Calculated properties

K2Pd3Te4 in Fddd by DFT-HSE06 => energy of formation -0.80 eV per atom
KNpPo2 in R-3m by r²SCAN+rVV10 (remark: Three compounds that might be among its lowest competing phases, Np5Po3 (structure by analogy, space group P6_3/mcm, with 16 atoms in its primitive cell), Np3Po4 (structure by analogy, space group I-43d, with 14 atoms in its primitive cell) and Np2Po3 (structure by analogy, space group I-42d, with 40 atoms in its primitive cell), went uncalculated, so the energy above the hull may be too low) => energy above hull 0.0 meV/atom
Cs3TlSiTe4 in P-43n by r²SCAN+rVV10 => net moment 0.00 μB per atom
Ca2Pd2Ag3 in C2/m by DFT-r2SCAN => energy of formation -0.40 eV per atom
NaAgTe in P63/mmc by WC => calculated smallest direct gap 0.217 eV
hexagonal InGaO3 in P63/mmc by DFT-r2SCAN => mean static permittivity 11.3, mean polar phonon 71 meV, mean phonon 45 meV
NaCdF4 in P21/c by DFT-r2SCAN => energy above hull 61 meV/atom, cohesive energy 3.12 eV/atom, density 3.98 g/cm³
cubic lanthanum hafnate (110)/orthorhombic tantalum(V) nitride (001) by r²SCAN+rVV10 with HSE06 band edges => valence offset (film less substrate) -1.34 eV, conduction offset (film less substrate) 2.33 eV
Ti5Ru4Al in P4/mmm by DFT-HSE06 => density of states within about 0.4 eV of the Fermi level 0.381 states/eV per atom
PdGeO4 in C2/m, point defect N_O, Wyckoff 4i, x = 0.39, y = 0, z = 0.14, at equilibrium with the decomposition phases by r²SCAN+rVV10 with HSE06 band edges => formation energy with Fermi level in mid gap 4.31 eV
CoPt2O6 in P-31m by DFT-HSE06 => sizes of the largest moments within atomic spheres (Co) 2.80 μB, sizes of the largest moments within atomic spheres (O) 0.27 μB, sizes of the largest moments within atomic spheres (Pt) 0.18 μB
CaYNi4In2 in Pmm2 by DFT-r2SCAN => states at the Fermi level 0.70 per eV per atom
NiVO4 in C2/m by r²SCAN+U => energy of formation -1.70 eV per atom
HgSn3S2Te2 in Cm by DFT-PBEsol => volume 30.3 Å³ per atom
InSnCu2 in P-3m1, ordered P-3m1 structure with 75% unlike-atom pairs by BEEF-vdW (remark: doubtful: it includes the strain energy of another functional's geometry) => energy of formation 0.05 eV per atom
Cu3AgAl2 in C2/c by DFT-r2SCAN => permittivity at 633 nm (ε1) -9.1, permittivity at 633 nm (ε2) 19
chlorine at an interfacial interstitial position in the ScSi(010)/Si(001) contact, incorporated dose: 1.69x10^14 at/cm2 by DFT-HSE06 (remark: another sort of site lies lower; a lone dopant may differ; an idealized interface; the same calculation in r2SCAN failed its lab check) => partition energy (inside ScSi less inside Si) -1.70 eV
Pb3GeO5 in P2_1, point defect Vac_Pb, Wyckoff site 2a, x = 0.01, y = 0, z = 0.02 by r²SCAN with HSE06 band edges (remark: further charges may be stable) => zero phonon line (electron capture at charge +2) 2.24 eV, relaxation energy (electron capture at charge +2) 0.56 eV, mean phonon energy (electron capture at charge +2) 51 meV, classical barrier to nonradiative capture (electron capture at charge +2) 1.26 eV, emission peak if radiative (electron capture at charge +2) 1.68 eV, emission width at 300 K (electron capture at charge +2) 0.46 eV
CsNaGeSi5As6 in P2_1/m by DFT-r2SCAN => net moment 0.00 μB per atom
TiMoS2Se2 in P-6m2 by rVV10 => lowest optical phonon at the zone centre (negative if imaginary) 26.51 cm⁻¹
YMgCuP2 in P3m1 by HSE06 + SOC => undoped Seebeck coefficient (600 K) 121 μV/K, undoped Seebeck coefficient (900 K) 71 μV/K
AlNO4 in P2_1 by DFT-PBEsol (remark: without LO-TO splitting) => top optical phonon 1064 cm⁻¹
RuAl2 in I4/mmm by DFT-r2SCAN => mean phonon frequency 275 cm-1, Debye temperature of the mean phonon frequency 528 K, widest phonon gap 0 cm-1, zero point energy 51.2 meV/atom, isochoric specific heat at 298 K 0.413 J/(g K) [experiment: RuAl2 (orthorhombic TiSi2 type, Fddd): Debye temperature 520 K (ceramic, from elastic constants, ultrasonic pulse echo)]
Zn4P6N12S in I-43m by DFT-r2SCAN => electron Frohlich coupling 1.35, electron polaron binding 121 meV, electron polaron mass 1.1 m_e, hole Frohlich coupling 2.50, hole polaron binding 227 meV, mean longitudinal polar phonon 88 meV